Calculated properties

Calculations on AgPd<sub>3</sub>S<sub>4</sub> [P4<sub>2</sub>/m] with r²SCAN, harmonic, at constant volume yield a r²SCAN-calculated harmonic lattice heat capacity C<sub>v</sub> at 298 K of 179.2 J/(mol K).
With r²SCAN, harmonic, at constant volume, we obtain for samarium silver germanide (SmAg2Ge2) [I4/mmm, #139] a r²SCAN-calculated harmonic lattice heat capacity C<sub>v</sub> at 298 K of 120.5 J/(mol K). In the lab, it shows a heat capacity of 122 J/(mol K) (single crystal, 300 K, calorimetry).
With r²SCAN+rVV10, harmonic, at constant volume, we obtain for CaLa<sub>2</sub>GeO<sub>6</sub> [R-3] a r²SCAN-calculated harmonic lattice heat capacity C<sub>v</sub> at 298 K of 198 J/(mol K).
With r²SCAN, harmonic, at constant volume, we obtain for Ti<sub>2</sub>NiSi<sub>2</sub> [C2/m] a r²SCAN-calculated harmonic lattice heat capacity C<sub>v</sub> at 298 K of 107.0 J/(mol K).
Calculations on Mg<sub>7</sub>Ti<sub>9</sub>N<sub>16</sub> [R-3m] with r²SCAN, harmonic, at constant volume yield a r²SCAN-calculated harmonic lattice heat capacity C<sub>v</sub> at 298 K of 576 J/(mol K).
With r²SCAN, harmonic, at constant volume, we obtain for ZrSi<sub>2</sub>O<sub>6</sub> [C2/c] a r²SCAN-calculated harmonic lattice heat capacity C<sub>v</sub> at 298 K of 144.0 J/(mol K).
With r²SCAN, harmonic, at constant volume, we obtain for CuTi<sub>3</sub>S<sub>6</sub> [R-3] (element: Cu) a r²SCAN-calculated harmonic lattice heat capacity C<sub>v</sub> at 298 K of 223 J/(mol K).
Calculations on Y<sub>10</sub>Sn<sub>3</sub>Te<sub>3</sub> [P-62m] with r²SCAN+rVV10, harmonic, at constant volume yield a r²SCAN-calculated harmonic lattice heat capacity C<sub>v</sub> at 298 K of 387 J/(mol K).
Calculations on BeHgGe2As4 [I-4] with r²SCAN, harmonic, at constant volume yield a r²SCAN-calculated harmonic lattice heat capacity C<sub>v</sub> at 298 K of 181.6 J/(mol K).
Calculations on terbium diantimonide (TbSb2) [Cmce] with r²SCAN+rVV10, harmonic, at constant volume yield a r²SCAN-calculated harmonic lattice heat capacity C<sub>v</sub> at 298 K of 73.2 J/(mol K).
Calculations on NaCl-type thorium mononitride (ThN) with r²SCAN, harmonic, at constant volume yield a r²SCAN-calculated harmonic lattice heat capacity C<sub>v</sub> at 298 K of 44.8 J/(mol K). When it is measured, the heat capacity is 45.2 J/(mol K) (298 K).
With r²SCAN, harmonic, at constant volume, we obtain for ruthenium trioxide (RuO3) [P6<sub>3</sub>22] a r²SCAN-calculated harmonic lattice heat capacity C<sub>v</sub> at 298 K of 71.6 J/(mol K).
With r²SCAN, harmonic, at constant volume, we obtain for In<sub>2</sub>(TeO<sub>3</sub>)<sub>3</sub> [P6<sub>3</sub>/m] a r²SCAN-calculated harmonic lattice heat capacity C<sub>v</sub> at 298 K of 273 J/(mol K).
With r²SCAN, harmonic, at constant volume, we obtain for In<sub>17</sub>Al<sub>18</sub>BP<sub>36</sub> [Pm] (element: B) a r²SCAN-calculated harmonic lattice heat capacity C<sub>v</sub> at 298 K of 1541 J/(mol K).
With r²SCAN, harmonic, at constant volume, we obtain for MgWN<sub>2</sub> [P6<sub>3</sub>/mmc] a r²SCAN-calculated harmonic lattice heat capacity C<sub>v</sub> at 298 K of 68.0 J/(mol K).
With r²SCAN, harmonic, at constant volume, we obtain for NbBO<sub>4</sub> [I-4] a r²SCAN-calculated harmonic lattice heat capacity C<sub>v</sub> at 298 K of 94.2 J/(mol K).